Values from experiment

As measured, Li2CuO2 (Immm, Z = 2, 295 K, powder XRD) is found to have a unit cell volume of 98.19 Å³.
As measured, CuCl (sphalerite, F-43m, 8 atoms per cell, 298 K) is found to have a unit cell volume of 158.9 Å³.
NdGa2 (P6/mmm, 3 atoms per cell, diffraction) was studied experimentally, and its unit cell volume equals 67.66 Å³.
As measured, BiCoO3 (tetragonal perovskite, P4mm, Z = 1, 300 K) is found to have a unit cell volume of 65.7 Å³.
As measured, Sc3InN (Pm-3m, Z = 1, diffraction) is found to have a unit cell volume of 88.01 Å³.
As measured, H16C6BrN (P212121, 96 atoms per cell, 295 K, diffraction) is found to have a unit cell volume of 905.7 Å³.
As measured, Bi4Se2S (laitakarite, R-3m, hexagonal axes, 21 atoms per cell) is found to have a unit cell volume of 617.3 Å³.
As measured, EuMg2Sb2 (trigonal CaAl2Si2-type, P-3m1, Z = 1, 300 K, powder XRD) is found to have a unit cell volume of 146.9 Å³.